Simulation summary

Task: estimate the LAK result for Heusler LuPd2In.
Answer: mean atomic volume 19.7 Å³/atom

Q: What does revTPSS give for B2 AuZn (Pm-3m)?
A: The E_form is -0.23 eV atom⁻¹.
Experiment gives it a formation enthalpy of -46.1 kJ/mol, or -0.239 eV/atom (298 K).

Q: What does DFT (r2SCAN) give for K4SiO4 (P2_1/c)?
A: The high-frequency dielectric constant is 2.49, the minimum optical vibrational frequency is 40 cm-1, the maximum zone-center phonon frequency with LO-TO splitting is 919 cm-1 and the frequency of K vibrating in phase with its periodic images is 149 cm-1.

Task: estimate the DFT (r2SCAN) result for GaAlGeO5 (Cc).
Answer: electron density-of-states effective mass 0.33 m_e, minimum directional electron effective mass 0.32 m_e, electron effective mass in the heaviest direction 0.36 m_e, interband spacing to the next-higher band at the electron band edge 2.75 eV, DOS effective mass m_d* for holes 5.70 m_e and hole effective mass in the lightest direction 1.23 m_e

Task: estimate the DFT (r2SCAN) result for rock-salt ThN (Fm-3m).
Answer: mean atomic volume 17.3 Å³/atom
As measured, it has a volume of 17.07 Å³/atom (diffraction).

Task: estimate the DFT-PBE result for Ag5AuIn2 (C222) (remark: doubtful: it includes the strain energy of another functional's geometry).
Answer: mixing energy relative to Au3In and Ag3In in the I4/mmm structure -21.46 meV per atom

Task: estimate the r2SCAN+rVV10 result for NbP (Fm-3m).
Answer: E_form -0.72 eV atom⁻¹

Q: What does r2SCAN+U give for Mg4Co2GeO8 (P3m1)?
A: The crystal density is 4.67 g/cm^3 and the formation energy with respect to competing phases is 31 meV per atom.

Task: estimate the DFT-PBEsol result for LiZnP (F-43m) (ε_[111] = -1.5%, uniaxial).
Answer: theoretical smallest direct gap 1.578 eV

Task: estimate the DFT (r2SCAN) result for ThUBe26 (F432).
Answer: E_form -0.14 eV atom⁻¹

Task: estimate the DFT-PBEsol result for metacinnabar (HgS).
Answer: lattice parameter a 5.889 angstrom, crystal density 7.567 g/cm^3, mean NN distance 2.550 angstrom, shortest Hg–X distance (X in the first shell) 2.550 angstrom and longest Hg–neighbour distance in the first coordination sphere 2.550 angstrom
Experimentally, it has a = 5.852 Å (β) and a density of 7730 kg/m³ (β, 298 K).

Task: estimate the DFT-PBE result for Ga2PAs (R-3m).
Answer: E_form -0.03 eV atom⁻¹